First-principles data

With r²SCAN+rVV10, we obtain for AsGeS₂Th₄ (P2/m, monoclinic) an optical reflectivity R at 450 nm of 27 %, an optical reflectivity R at 550 nm of 34 %, an optical reflectivity R at 633 nm of 37 % and an optical reflectivity R at 650 nm of 38 %.
With r²SCAN+rVV10, we obtain for PmCl2F (R3m) a V/N of 22 A^3/atom.
With r²SCAN+rVV10, we obtain for Ca₂OSb₂Sr₂ (I4/mmm, tetragonal) a highest lattice vibrational frequency of 389 cm^-1, a highest zone-center longitudinal optical phonon frequency of 350 cm^-1, an average phonon frequency ⟨ω⟩ of 157 cm^-1, an equivalent Debye temperature for the first phonon frequency moment of 301 K, a largest phonon DOS gap of 0 cm^-1 and a vibrational energy at 0 K of 29.2 meV/atom.
Calculations on Rh4AuPb3 (P4/mmm) with r²SCAN+rVV10 yield a DOS near EF (about ±0.2 eV) of 0.390 states/eV per atom.
With r²SCAN with HSE06 band edges, we obtain for the point defect V_Sr in O₃Sr₂Zn (Pnma, orthorhombic) (Wyck. 4c, x/a = 0.22, y/b = 0.25, z/c = 0.95) a ZPL of the conduction-band-to-defect transition (initial charge state -1) of 3.07 eV, a dFC (electron capture, initial charge state -1) of 0.90 eV, a mean phonon energy ħω for electron capture at q = -1 of 46 meV, a Huang–Rhys factor (lower bound) for electron capture in the -1 charge state of 19.5, a classical barrier for nonradiative electron capture in the -1 charge state of 1.30 eV and a peak emission energy Eem for electron capture at charge -1 (if radiative) of 2.17 eV.
With HSE06, we obtain for Y6IrI10 (P-1) a theoretical direct gap Eg^dir of 0.59 eV and a theoretical band gap in the presence of spin-orbit coupling of 0.51 eV.
With PET-OMAD-S (machine-learned potential), we obtain for Ge₂NiY (Cmcm, orthorhombic) (biaxially strained by +2% in the (010) plane) a V/N of 18 A^3/atom.
With r²SCAN, we obtain for LaCu3Ru4O12 (Im-3) a d ln μ/d ln V of the magnetic moment μ of 1.09 and a bulk modulus of 234 GPa.
Calculations on Na3GaBr4 (Cmmm) with r²SCAN+rVV10 shifted to the HSE06 gap yield a photon energy at which the direct absorption coefficient reaches 1 μm⁻¹ of 4.03 eV, a theoretical excess of the optical onset over the energy gap of 0.08 eV, a photon energy at which the direct absorption coefficient reaches 10 μm⁻¹ of 4.52 eV, a direct absorption coefficient at 589 nm of 0.00 per μm and an ideal solar conversion efficiency of a 0.5 micron thick PV cell without phonon-assisted absorption of 0.0 %.
With r²SCAN, we obtain for In₈MgNi₆ (R3̄, rhombohedral) an occupation n_3d per Ni atom of 9.0, a nickel 3d band centre (filled states only, Fermi level at zero) of -1.71 eV, an occupation n_5s per In atom of 1.1, an indium 5s band centre (filled states only, Fermi level at zero) of -6.08 eV, an occupation n_5p per In atom of 2.3 and an indium 5p band centre (filled states only, Fermi level at zero) of -3.49 eV.
With HISS, we obtain for In₂PbRb₂Sn (P4mm, tetragonal) (+3.6% shear deformation between [001] and [110]) a theoretical energy band gap of 0.0 eV.
With r²SCAN+rVV10, we obtain for K4ZnP2 (R-3m) a B/G of 2.17, a P-wave velocity VP of 3.95 km s⁻¹, a shear wave velocity of 2.11 km s⁻¹, an average speed of sound of 2.36 km s⁻¹, a θ_Debye of 218 K and a lower limit of lattice thermal conductivity of 0.44 W m⁻¹ K⁻¹.
With r²SCAN0, we obtain for B₆Nd (Pm3̄m, cubic) an isotropic shear modulus of 118 GPa, an aggregate Young's modulus of 292 GPa, a Poisson's ratio (polycrystalline average) of 0.240, a C11 of 501 GPa, a C12 of 29.9 GPa and a C13 of 29.9 GPa. Measurements on it find a C11 of 469 GPa (single crystal, 200 K, ultrasonic) and a C12 of 73 GPa (single crystal, 200 K, ultrasonic).
Calculations on C₁₀H₁₄Br₂Ru (P1̄, triclinic) with r²SCAN+rVV10 yield a heat of formation of -0.1 eV/atom.
Calculations on CaLa2PtAl3Ge2 (Amm2) with r²SCAN yield an average interband ε₂ between 800 and 2500 nm of 17.
Calculations on ClK with AM05 (remark: without LO-TO splitting) yield a highest Γ-point phonon frequency of 123 cm^-1. Measurements on it find a highest zone-centre phonon of 145.4 cm⁻¹.